Computed values

crystal & symmetry & case & theory & remark & result & expt. \\
\hline
yttrium carbodiimide & R-3c, No. 167 & - & r2SCAN & - & G 22 GPa; elastic modulus 61 GPa & - \\
Pt2NiIn & I4/mmm, No. 139 & - & r2SCAN & - & L* value 81; CIELAB a* (+ red, − green) -1; CIELAB b* 0.00; chroma (C*ab) 1 & - \\
AgLi2AsS4 & I-42m, No. 121 & - & PBEsol & - & lowest optical phonon frequency at Γ (imaginary shown as negative) 48.79 cm⁻¹; mean electronic dielectric constant ε∞ 6.514; average κL at 300 K 1.843 W/(m K); κph(300 K) perpendicular to the c axis 2.061 W/(m K); direction-averaged lattice contribution to the thermal conductivity at 300 K with every element isotopically pure 1.850 W/(m K); long-wavelength index of refraction (isotropic average) 2.552 & - \\
Sc3CrC3 & Cmcm & - & r2SCAN & - & Cr magnetic moment 0.03 Bohr magnetons & - \\
IrPS & P213, No. 198 & temperature: 300 & Boltzmann equation in PET-MAD, on a structure that the potential relaxed and DFT didn't & - & relative weight of the Wigner coherence term in κ_lat at 300 K (BTE with an ML interatomic potential) 0.12 %; proportion of heat-carrying phonon scattering due to 4-phonon interactions at 300 K (Peierls-Boltzmann equation, machine-learning force field) 3.6 %; MLIP-BTE mean free path Λ50 at 50% thermal conductivity accumulation at 300 K 333.5 nm; κL along a at 300 K (MLIP, BTE) 53.28 W/(m K); phononic thermal conductivity κph parallel to the crystallographic b axis at 300 K from the BTE with a machine learning potential (MLP) 53.28 W/(m K); lattice thermal conductivity κL in the c direction at 300 K from the phonon BTE with a machine learning interatomic potential 53.28 W/(m K) & - \\
gallium(III) phosphide & - & - & AFQMC on cohesion (with the RPA's size correction) & - & E_coh (AFQMC) 3.76 eV atom⁻¹; relative correlation contribution to the cohesive energy 46 % & cohesive energy 3.61 eV per atom (with the zero-point energy taken out) \\
CaAgO2 & Cmme & - & r2SCAN & - & optical dielectric constant (imaginary part, 633 nm) 6.7 & - \\
SbSiTe4 & P-3 & - & r2SCAN+rVV10 & - & volume per atom 32.4 Å^3/atom & - \\
Nb4AlC3 MAX phase & - & - & r2SCAN+SOC & The undoped crystal's own electrons and holes change the coefficient by 10 μV/K or more up to 10²¹ per cm³ at 300 K, up to 10²¹ at 600 K and up to 10²¹ at 900 K, and the second set's often at heavier doping and lower temperature too. Those values, of which some even have their sign reversed, hang on the overlap, and on giving electrons and holes the same relaxation time. r2SCAN can close a real gap. HSE06 gives these bands no gap & intrinsic Seebeck coefficient at 300 K -13 uV/K; intrinsic Seebeck coefficient at 600 K -26 uV/K; intrinsic Seebeck coefficient at 900 K -37 uV/K & - \\
CsSc(SeO3)2 & Pnma & - & r2SCAN & - & formation energy relative to the convex hull 0.0 meV atom⁻¹; cohesive energy per atom 4.57 eV atom⁻¹; calculated density 4.12 g/cm³ & - \\
AgPdF4 & I4/mcm, No. 140 & - & r2SCAN & - & avg. Bader vol. (Ag) 16.7 Å³; avg. Bader vol. (Pd) 13.8 Å³; avg. Bader vol. (F) 12.5 Å³ & - \\
NaGaSn7 & R3m, No. 160 & - & r2SCAN+rVV10 & - & net magnetization 0.00 μB/atom & - \\